First-principles data

* zinc-blende ZnS: DFT-PBEsol V/N 19.2 Å^3/atom [measured: volume = 19.09 Å³/atom (diffraction)]